First-principles data

Fe3Ge2 in R-3m, spins parallel | hybrid DFT (HSE06) | computed energy gap: 0.00 eV
orthorhombic GeSe | hybrid DFT (HSE06) | computed energy gap: 1.36 eV [lab value: band gap = 1.2 eV (optical)]
Ce3PS2 in Immm | hybrid DFT (HSE06) | computed energy gap: 0.00 eV
RhCuF6 in Cm | hybrid DFT (HSE06) (remark: doubtful) | computed energy gap: 0.22 eV
FeCuSi in Cmcm, at 4 GPa | DFT (r2SCAN) | computed energy gap: 0.00 eV
Hg2GeSe in Pmn2_1 | hybrid DFT (HSE06) | computed energy gap: 0.00 eV
La3LuO6 in P3m1 | DFT (r2SCAN) | computed energy gap: 4.23 eV
TaCuNiPd in P2_1/m, superlattice, 1/1 stacking | DFT-PBEsol | computed energy gap: 0.00 eV